DFT results

compound & symmetry & case & theory & remark & result & expt. \\
\hline
Zr3N4 & Pnma & Pr on Zr's site, site 4c at 0.23 0.25 0.85, in equilibrium with the phases into which the crystal would decompose & r²SCAN with HSE06 band edges & - & midgap formation energy 2.00 eV & - \\
Zn2CdMgS4 & P-42m & - & SevenNet-0 (machine-learned potential) & - & GH 23.59 GPa; modulus of elasticity (Hill average) 62.75 GPa; elastic stiffness coefficient c11 81.02 GPa; elastic stiffness coefficient c12 51.91 GPa; elastic stiffness coefficient c13 51.98 GPa; elastic stiffness coefficient c33 79.41 GPa & - \\
C2H7O2N3 & P-1 & - & r²SCAN+rVV10 & - & m* of holes at 13° from the normal to (100) 2.4 m0; hole eff. mass (14° from [1−1−1]) 4.6 m0; hole eff. mass (10° from [01−1]) 14 m0 & - \\
In2Ag2Te3S & C2 & free carriers (electrons) & r²SCAN with spin–orbit coupling & The undoped crystal's own electrons and holes change the coefficient by 10 μV/K or more up to 10¹⁸ per cm³ at 900 K, and the second set's often at heavier doping and lower temperature too. Those values hang on the gap, and on giving electrons and holes the same relaxation time. r2SCAN usually makes a gap too narrow. HSE06 gives these bands a gap of 0.94 eV & thermopower at 900 K for a doping level of 1e+18 cm⁻³ -272 μV/K; thermopower at 900 K for a doping level of 1e+19 cm⁻³ -166 μV/K; thermopower at 900 K for a doping level of 1e+20 cm⁻³ -73 μV/K & - \\
cubic WO3 & - & - & PBEsol+SOC & - & volume 13.7 Å3/atom & WO3 (P21/c): volume = 13.22 Å³/atom (diffraction) \\
TlUBr4 & C2/c & - & r²SCAN+U & - & calculated lowest direct bandgap 0.17 eV; calculated fundamental gap including spin–orbit effects 0.31 eV & - \\
Hg3Se2Br2 & C2/m & r2SCAN+rVV10 optimized structure & CAM-B3LYP & - & calculated band-gap energy 4.86 eV & band gap = 2.22 eV (direct) \\
CdRhHf4 & P4/mmm & - & PET-MAD-S 1.6 (machine-learned potential) & - & lowest q = 0 optical phonon frequency ν_opt (minus sign if imaginary) 59.78 1/cm & - \\
Y2SiO5 & Pnma & - & r²SCAN & - & energy spacing of the two uppermost valence bands 0.00 eV & - \\
La2SbO2 & I4/mmm & - & r²SCAN & - & volume 23.1 Å3/atom & - \\
Pd8CrV2 & C2/m & - & r²SCAN & - & net magnetization 0.02 μB per atom & - \\
CaRbBr3 & Pnma & (100)-oriented surface, 2 Br termination above Rb, from the bulk band edges & r²SCAN+rVV10 & - & VBM depth below vacuum 7.66 eV & - \\
β-Lu2Si2O7 & - & (010)-oriented surface, Lu termination above 2 O & r²SCAN & - & Δz of surface Lu (positive away from the slab center) -0.25 angstrom & - \\
AlVSc & Imma & - & r²SCAN & - & V quadrupolar coupling constant CQ (absolute value) 3.06 MHz; highest NQR transition frequency for V 0.595 MHz; electric field gradient Vzz at Al 2.90 ×10²¹ V/m²; asymmetry parameter η of the Al EFG tensor 0.57; Al quadrupolar coupling constant CQ (absolute value) 10.3 MHz; highest NQR transition frequency for Al 2.92 MHz & - \\
Ga8Ir3Tb3 & Immm & - & r²SCAN & metallic, and in good metals electrons carry most of the heat & Pugh ratio (K/G) 1.79; longitudinal sound velocity vL 4.26 km s⁻¹; transverse speed of sound 2.41 km s⁻¹; average elastic wave velocity vm 2.68 km s⁻¹; Debye temperature TD 305 K; minimum phonon thermal conductivity 0.74 W m⁻¹ K⁻¹ & - \\
Sn2Ge2SSe3 & R3m & -0.75% uniaxial deformation along [11-20] & GGA-PBEsol & doubtful: it relaxed to a cell whose proportions differ from the given one's by over 8% & lowest q = 0 optical phonon frequency ν_opt (minus sign if imaginary) 25.46 1/cm & - \\
VSnF2 & C2/m & - & r²SCAN+U+rVV10 & has imaginary modes; may be too low, without LO-TO splitting & phonon cutoff frequency 469 1/cm & - \\
Ga6IrBa & P4/mmm & - & r²SCAN & metallic, and in good metals electrons carry most of the heat & Pugh ratio (K/G) 2.12; longitudinal sound velocity vL 4.06 km s⁻¹; transverse speed of sound 2.19 km s⁻¹; average elastic wave velocity vm 2.44 km s⁻¹; Debye temperature TD 268 K; minimum phonon thermal conductivity 0.64 W m⁻¹ K⁻¹ & - \\
Ga3Au2MgCa2 & Cm & - & r²SCAN & - & optical absorption per unit volume of a small spherical particle in water between 400 and 700 nm 15 μm²/μm³; optical absorption per unit volume of a small spherical particle in water between 700 and 1350 nm 6.0 μm²/μm³ & - \\
P-3m1 Ta2C(0001) on P-3m1 SnS2(0001) & - & - & r²SCAN+rVV10 & - & shortest distance across the interface 2.44 angstrom; potential step due to the interface dipole -0.934 eV & - \\
SrMgGe & Pnma & (100) surface, 15.5 Å film & r²SCAN & - & calculated band-gap energy 0.00 eV & - \\
InAgSr3 & Cmcm & - & r²SCAN & - & reflectivity (450 nm) 46 %; reflectivity (550 nm) 48 %; reflectivity (633 nm) 63 %; reflectivity (650 nm) 64 % & - \\
beta-TiLi2O3 & C2/c & at 300 kelvin & r²SCAN & - & cubic force at classical thermal amplitudes (% of harmonic) 15; 100 × τ_4ph⁻¹/τ_total⁻¹ for heat-carrying modes 22 & - \\
IrCdKCl6 & P312 & - & r²SCAN+rVV10 & - & Bader volume averaged over K sites 21.6 Å^3; Bader volume averaged over Cd sites 16.2 Å^3; Bader volume averaged over Ir sites 14.8 Å^3; Bader volume averaged over Cl sites 30.4 Å^3 & - \\
dinickel silicide on top of silicon (100), with Ag segregated at the interface & - & - & r²SCAN with HSE06 band edges & this method failed its lab check & electron barrier height 0.53 eV; hole barrier height 0.59 eV & - \\
BeSeO3·H2O & P212121 & Li substitutional on Be & r²SCAN with HSE06 band edges & - & number of unpaired electrons (q = +1) 0.00; number of unpaired electrons (q = 0) 1; number of unpaired electrons (q = -1) 0.00 & - \\
Ta6RuRh5 & Immm & - & r²SCAN & - & resistivity–mean free path product along the worst axis 10.3 ×10⁻¹⁶ Ω m² & - \\
CuYF5 & C2/c & - & r²SCAN & - & elastic stiffness C11 206 GPa; elastic stiffness C12 31.8 GPa; elastic stiffness C13 65.8 GPa; elastic stiffness C22 105 GPa; elastic stiffness C23 70.2 GPa; elastic stiffness C33 143 GPa & - \\
AlZnLa & C2/m & neutral Zn-on-Al antisite, 24-site supercell, all Δμ = 0 relative to the elemental phases & r²SCAN+SOC & doubtful: it includes the strain energy of another functional's geometry & defect formation enthalpy ΔHf 0.18 eV & - \\
glassy Si0.8B0.2O1.178N0.481 & - & - & r²SCAN+rVV10 & a learned potential made the glass & longitudinal elastic wave speed 6.88 km s⁻¹; vT 4.01 km s⁻¹ & - \\
Ti0.8Hf0.2O1.22N0.52 gate dielectric on silicon & - & - & dielectric-dependent PBE0 & a learned potential made the glass; this method failed its lab check & calculated electronic band gap of the insulating layer 3.382 eV & - \\
Ru6TiP4 & P-6m2 & (21-31)-oriented surface & r²SCAN & - & surface energy γ 2.08 J m⁻² & - \\